Computed values

Formula & Space group & experiment & Method & Vibrational entropy (50 K) [J/(mol K)] & Vibrational entropy (100 K) [J/(mol K)] & Vibrational entropy (200 K) [J/(mol K)] & Vibrational entropy (298 K) [J/(mol K)] & Vibrational entropy (600 K) [J/(mol K)] & Vibrational entropy (1000 K) [J/(mol K)] \\
\hline
Sr$_{2}$PN$_{3}$ & Cmce & - & r2SCAN & 7.8 & 31.2 & 78.0 & 117.0 & 203.4 & 275.4 \\
Rb$_{8}$I$_{4}$Br$_{3}$Cl & R$\bar{3}$m & - & r2SCAN+rVV10 & 221 & 450 & 712 & 869 & 1147 & 1350 \\
YF3 & Cmcm & YF3 (Pnma): standard entropy = 88.7 J/(mol K) (298 K) & r2SCAN & 3.6 & 18.4 & 56.4 & 87.6 & 151.6 & 201.2 \\
LaTaO$_{4}$ & P2/c & - & r2SCAN & 9.0 & 33.6 & 84.6 & 127.2 & 217.8 & 290.4 \\
YGeF$_{7}$ & P2$_{1}$ & - & r2SCAN & 14.4 & 53.1 & 134.1 & 200.7 & 340.2 & 450.9 \\
KAuO & I4/mmm & - & r2SCAN & 17.1 & 41.7 & 77.7 & 102.9 & 151.5 & 189.0 \\
beta-NaAlO$_{2}$ & - & standard entropy = 70.4 J/(mol K) (298 K) & r2SCAN & 3.2 & 14.8 & 43.6 & 69.2 & 126.4 & 174.4 \\
AlSbO$_{3}$ & R$\bar{3}$ & - & r2SCAN+rVV10 & 6.0 & 19.5 & 51.5 & 82.0 & 153.5 & 213.5 \\
Pd2TmSi2 & I4/mmm & - & r2SCAN & 18.0 & 56.5 & 118.0 & 162.0 & 245.0 & 307.5 \\
Ba$_{2}$AuAs & Fm$\bar{3}$m & - & r2SCAN+rVV10 & 49.2 & 104.4 & 169.6 & 208.8 & 278.0 & 328.8 \\
CaAuIn$_{2}$ & Cmcm & - & r2SCAN & 29.2 & 75.2 & 136.4 & 174.4 & 243.2 & 294.0 \\
MgInAlS$_{4}$ & I$\bar{4}$ & - & r2SCAN & 21.0 & 60.9 & 135.1 & 191.8 & 305.2 & 392.0 \\
La$_{3}$FeO$_{7}$ & Cmcm & - & r2SCAN+U & 26 & 77 & 179 & 263 & 437 & 573 \\
NaSr4B3N6 & Im-3m & - & r2SCAN & 24 & 88 & 214 & 311 & 511 & 673 \\
PtH$_{2}$Cl$_{6}$ & C2/c & - & r2SCAN+rVV10 & 46.8 & 110.7 & 212.4 & 284.4 & 422.1 & 528.3 \\
A7 P & R-3m & P (red): standard entropy = 22.85 J/(mol K) (298 K) & r2SCAN+rVV10 & 0.8 & 4.5 & 14.3 & 22.3 & 38.4 & 50.9 \\
Fe$_{2}$CuGe$_{2}$ & Pmma & - & r2SCAN & 12.0 & 47.5 & 111.5 & 156.0 & 240.0 & 303.0 \\
Rh2S3 & Pbcn & - & r2SCAN & 4.5 & 23.0 & 70.5 & 109.5 & 189.5 & 252.0 \\
calcite-type FeBO3 & R-3c & - & r2SCAN+U & 1.5 & 10.0 & 37.5 & 64.5 & 129.0 & 186.0 \\
Zn2Sc2O5 & R3m & - & r2SCAN & 9.9 & 42.3 & 116.1 & 180.0 & 316.8 & 426.6 \\
Na4UO5 & I4/m & standard entropy = 247.5 J/(mol K) (polycrystal, 298.15 K, integration of low-temperature relaxation calorimetry) & r2SCAN & 14 & 55 & 149 & 226 & 384 & 508 \\
NdK3As2S8 & C2/c & - & r2SCAN+rVV10 & 74 & 186 & 361 & 484 & 717 & 892 \\
LuZnPO & R$\bar{3}$m & - & r2SCAN & 10.4 & 34.4 & 77.6 & 110.4 & 175.2 & 224.8 \\
BaPdTeO$_{6}$ & P312 & - & r2SCAN & 17.1 & 52.2 & 120.6 & 180.0 & 312.3 & 421.2 \\
sulphotsumoite (Bi$_{3}$Te$_{2}$S) & - & - & r2SCAN+rVV10 & 64.2 & 138.6 & 232.8 & 291.0 & 394.2 & 470.4 \\
PbYCuS$_{3}$ & Pnma & - & r2SCAN & 36.0 & 86.4 & 166.2 & 220.8 & 321.6 & 397.8 \\
Al$_{2}$SiSe & I$\bar{4}$2d & - & r2SCAN & 8.4 & 30.4 & 72.4 & 105.2 & 169.6 & 219.2 \\
Ca2SnMoO6 & P21/c & - & r2SCAN & 8 & 41 & 124 & 195 & 348 & 470 \\
Bi$_{2}$CoMnO$_{6}$ & C2/c & - & r2SCAN+U & 22 & 66 & 154 & 228 & 383 & 506 \\
ZnMn$_{2}$F$_{6}$ & P4$_{2}$/mnm & - & r2SCAN+U & 17.1 & 63.9 & 159.3 & 233.1 & 378.9 & 491.4 \\
Ba$_{3}$BP$_{3}$O$_{12}$ & Ibca & - & r2SCAN & 46 & 127 & 266 & 378 & 631 & 849 \\
bismuthinite (Bi2S3) & Pnma & standard entropy = 200.4 J/(mol K) (bismuthinite, 298 K) & r2SCAN+rVV10 & 33.5 & 77.0 & 144.5 & 190.0 & 274.5 & 337.5 \\